Values from experiment

URhIn5 (P4/mmm, 7 atoms per cell, single crystal, 292 K, single-crystal X-ray diffraction) by measurement -> unit cell volume 158.3 Å³
ZrNi2 (C15, Fd-3m, 24 atoms per cell) by measurement -> unit cell volume 330.7 Å³
EuCuP (P63/mmc, 6 atoms per cell) by measurement -> unit cell volume 120.7 Å³
Fe2B (I4/mcm, 12 atoms per cell, diffraction) by measurement -> unit cell volume 110.9 Å³
C8H5BrF2N3O (P-1, 40 atoms per cell, 293 K, diffraction) by measurement -> unit cell volume 475.1 Å³
Yb2O3 (Ia-3, Z = 16, X-ray powder diffraction) by measurement -> unit cell volume 1136 Å³
La2Cu2O5 (Pbam, Z = 2, 296 K, diffraction) by measurement -> unit cell volume 225.3 Å³
WC (simple hexagonal, P-6m2, 2 atoms per cell, 298 K) by measurement -> unit cell volume 20.75 Å³
Cu2O (Pn-3m, Z = 2, diffraction) by measurement -> unit cell volume 77.83 Å³
Mo (bcc, Im-3m, 2 atoms per cell) by measurement -> unit cell volume 31.11 Å³
KMgBi (P4/nmm, Z = 2, 295 K, powder X-ray diffraction) by measurement -> unit cell volume 199.5 Å³
VPH5O7 (P21/c, 56 atoms per cell, 293 K, diffraction) by measurement -> unit cell volume 531.3 Å³